Calculated properties

Within r²SCAN+rVV10, Fm-3m ThN(111) on Fm-3m TiC(100) is found to have a work of separation of 2.87 J/m², a shortest distance across of 2.51 Å and a contact potential of -0.901 eV.
Within r²SCAN+rVV10, Cs2NaYCl6 (Fm-3m) is found to have a volume of 30 Å³ per atom. Experiment gives it a volume of 30.97 Å³/atom (diffraction).
Within DFT-r2SCAN, a La₂PtSe(112̄0) slab (No. 194) (8.2 Å film) is found to have a density of states within about 0.2 eV of the Fermi level of 0.407 states/eV per atom.
ZnAl2GeN4 (P-42m) was studied in DFT-r2SCAN, where its net magnetic moment equals 0.0 μB per atom.
Ag₂BeSnTe₄ (No. 121) was studied in r²SCAN+rVV10, where its electrons per atom (filled shells, Ag 4d) equals 9.9, its band centre from the Fermi level (filled shells, Ag 4d) equals -4.17 eV, its electrons per atom (filled shells, Sn 5s) equals 1.4, its band centre from the Fermi level (filled shells, Sn 5s) equals -8.32 eV, its electrons per atom (filled shells, Sn 5p) equals 2.2 and its electrons per atom (filled shells, Te 5s) equals 1.7.
Within r²SCAN with HSE06 band edges, interstitial hydrogen in thortveitite-type In₂Si₂O₇ (in the growth that favours it most) is found to have a formation energy with Fermi level in mid gap of 0.19 eV.
C₆H₄S₄ (No. 14) was studied in DFT-HSE06, where its computed band gap equals 2.2 eV.
Within DFT-r2SCAN, Sc₈GeP₃Se₄ (No. 166) is found to have a colour CIELAB (L*) of 64, a colour CIELAB (a*) of 2, a colour CIELAB (b*) of 2 and a colour CIELAB (C*) of 3.
tetragonal Ca₂ZnN₂(001)/t-ZrO₂(001) was studied in r²SCAN+rVV10, where its work of separation equals 1.20 J/m², its shortest distance across equals 2.28 Å and its interface dipole equals -1.48 eV.
Within DFT-PBEsol, TlRbLi₂TeSe (No. 6) (2 + 2 superlattice) is found to have a volume of 27 Å³ per atom.
Rb3AgMn2Br8 (P-3m1) was studied in r²SCAN+U+rVV10, where its volume equals 34 Å³ per atom.
Within r²SCAN + spin-orbit coupling, type-II clathrate Ge (remark: The undoped crystal's own electrons and holes change the coefficient by 10 μV/K or more up to 10¹⁸ per cm³ at 900 K, and the second set's often at heavier doping and lower temperature too. Those values hang on the gap, and on giving electrons and holes the same relaxation time. r2SCAN usually makes a gap too narrow. In the DFT code and without spin-orbit coupling, HSE06 gives these bands a gap of 1.43 eV) is found to have a undoped Seebeck coefficient with scattering by density of states (600 K) of -889 μV/K and a undoped Seebeck coefficient with scattering by density of states (900 K) of -609 μV/K.
A self-localized hole in TeSe₅ (No. 5) was studied in r²SCAN+rVV10 (remark: no self-trapped carrier was found), where its trapping energy equals 0.00 eV.
Bi vacancy in tetragonal BiOCl (P4/nmm) (in the growth that favours it most) was studied in r²SCAN+rVV10 with HSE06 band edges (remark: further charges may be stable), where its formation energy with Fermi level in mid gap equals 2.53 eV.
Within DFT-HSE06, MgCu₂Sn₂ (No. 12) is found to have a computed band gap of 0.0 eV.
Sc₅AsTe₅ (No. 12) was studied in r²SCAN+rVV10, where its interband ε2 (0.5 eV) equals 5.9, its interband ε2 (0.75 eV) equals 8.6, its interband ε2 (1 eV) equals 5.8, its interband ε2 (1.25 eV) equals 4.6, its interband ε2 (1.5 eV) equals 4.2 and its interband ε2 (2 eV) equals 7.0.
Within DFT-r2SCAN, ScTi₂S₄ (No. 12) is found to have a resistivity times mean free path along worst axis of 59.6 ×10⁻¹⁶ Ω m².
Within r²SCAN+rVV10, RbKBr2 (P4/mmm) is found to have a nearest neighbours (K–Br) of 3.35 Å and a nearest neighbours (Rb–Br) of 3.35 Å.
Sr₄RhNbO₈ (No. 65) was studied in r²SCAN + spin-orbit coupling, where its undoped Seebeck coefficient (a, 900 K) equals -856 μV/K, its undoped Seebeck coefficient (b, 900 K) equals 1280 μV/K and its undoped Seebeck coefficient (c, 900 K) equals -859 μV/K.
KLiScBr₅ (No. 15) was studied in r²SCAN+rVV10 shifted to the HSE06 gap, where its refractive index at long wavelengths equals 1.81, its electronic permittivity equals 3.27, its refractive index at 589 nm equals 1.86, its birefringence at long wavelengths equals 0.013, its birefringence at 589 nm equals 0.014 and its Abbe number equals 22.
B1 YN (+1.12% shear strain between [001] and [110]) was studied in DFT-r2SCAN, where its energy relative to the unstrained cell equals 0.755 meV/atom and its shear stress equals 1.474 GPa.
Within DFT-r2SCAN, Ca₂Cu₂Zn (No. 15) is found to have a plasma frequency of 3.92 eV, a rms Fermi velocity of 5.14 ×10⁵ m/s, a resistivity times mean free path of 18.4 ×10⁻¹⁶ Ω m², a lowest plasma frequency of 3.53 eV, a highest plasma frequency of 4.56 eV and a resistivity times mean free path along best axis of 14.1 ×10⁻¹⁶ Ω m².
Within r²SCAN with HSE06's shift, amorphous bismuth niobium oxide (Nb/(Bi+Nb) = 0.39) (remark: a learned potential made the glass) is found to have a computed Tauc gap of 3.688 eV and a refractive index at 633 nm of 2.183.
Within DFT-PBEsol, Pb₃SnS₄ (No. 65) (at 3 GPa) is found to have a volume of 24 Å³ per atom.
Ni₄CuRhAl₈ (No. 65) was studied in r²SCAN+rVV10 (remark: doubtful: it includes the strain energy of another functional's geometry), where its formation energy equals -0.2 eV per atom.
Within DFT-r2SCAN, Ca₂Rh₅Ga₄ (No. 69) is found to have a width of hyperbolic range of 0.00 eV and a mean interband ε2 from 800 to 2500 nm of 44.
Within DFT-r2SCAN, antiperovskite Sc₃SnC is found to have a plasma frequency of 2.99 eV, a rms Fermi velocity of 3.52 ×10⁵ m/s and a resistivity times mean free path of 19.8 ×10⁻¹⁶ Ω m².
Within DFT-r2SCAN, Sc4SiN3 (P63/mmc) (remark: metallic, and in good metals electrons carry most of the heat) is found to have a bulk over shear modulus of 1.32, a longitudinal sound speed of 9.17 km/s, a transverse sound speed of 5.63 km/s, a mean sound speed of 6.22 km/s, a Debye temperature of 783 K and a minimum lattice thermal conductivity of 2.0 W/(m K).
NaFe₂IO₆ (No. 146) was studied in DFT-PBEsol, where its elastic constant C33 equals 97.18 GPa, its elastic constant C44 equals 15.19 GPa, its largest spin moment on one atom equals 3.522 μB, its Poisson's ratio (Hill average) equals 0.347, its longitudinal speed of sound in a polycrystal equals 4.609 km/s and its transverse speed of sound in a polycrystal equals 2.233 km/s.
Within HSE12s, a 2D sheet of Mo₂S₃Te (No. 12) (3 layers) is found to have a computed smallest direct gap of 1.741 eV and a hole mass (harmonic mean over directions) of 0.893 m_e.
Within DFT-r2SCAN, Y3Mg2Au3Cd (Amm2) is found to have a states at the Fermi level per eV per atom of its element (Y 4d) of 1.15, a states at the Fermi level per eV per atom of its element (Au 5d) of 0.060 and a states at the Fermi level per eV per atom of its element (Cd 4d) of 0.007.
PbCdCoO4 (Imma) was studied in r²SCAN+U shifted to the HSE06 gap, where its refractive index at 589 nm (along a) equals 2.40, its refractive index at 589 nm (along b) equals 2.51 and its refractive index at 589 nm (along c) equals 2.51.